First-principles data

Ag2Ca6In [Immm] | r2SCAN meta-GGA | g(E_F): 0.65 per eV per atom
CaPd4Bi2 [P42/mnm] | r2SCAN meta-GGA | calcium electric field gradient (V_zz): 0.68 ×10²¹ V/m² | calcium electric field gradient (EFG) asymmetry parameter: 0.09 | Ca NQCC (absolute value): 0.670 MHz | highest ν_NQR(Ca): 0.144 MHz | palladium electric field gradient (V_zz): -2.59 ×10²¹ V/m² | palladium electric field gradient (EFG) asymmetry parameter: 0.00
MgInBr3 [Pnma] | r2SCAN meta-GGA | average volume per atom: 29.4 Å³ per atom [measured: volume = 28.69 Å³/atom (diffraction)]
Ca4O11Zr4 [Amm2], on the lattice of Sr4Zr4O11 | r2SCAN meta-GGA | mean nearest-neighbor separation: 2.171 Å | average first-shell bond length around the Ca site: 2.686 Å
Co7NiTi4 [P2/m] | optB88-vdW | average volume per atom: 12.2 Å³ per atom
hexagonal MoTe2(0001) covered by ZnGa2O4(111) | r²SCAN+rVV10 with HSE06 band edges | valence-band offset (ZnGa2O4 minus MoTe2): -0.854 eV | conduction-band offset (ZnGa2O4 minus MoTe2): 2.36 eV
Au6GaSn2 [C2/m] | r2SCAN meta-GGA | absorption cross section per particle volume (C_abs/V) for a small sphere immersed in water, 400 to 700 nm: 15 μm²/μm³ | absorption cross section per particle volume (C_abs/V) for a small sphere immersed in water, 700 to 1350 nm: 3.6 μm²/μm³
MnCuCoAl [F-43m] | HSE12s | lowest optical-branch frequency at the BZ center (negative for an imaginary mode): 169.9 1/cm